When WMnBa2O6 (Fm-3m) is measured, the highest zone-centre phonon is 810 cm⁻¹ (powder, Raman). Calculations on double perovskite WMnBa2O6 with r²SCAN+U (remark: without LO-TO splitting) yield a highest Γ-point phonon frequency of 815 1/cm.

Calculations on FeNi3 intermetallic (space group Pmmm) with r²SCAN yield a d ln M/d ln V of 0.52 and an inverse volume compressibility of 208 GPa.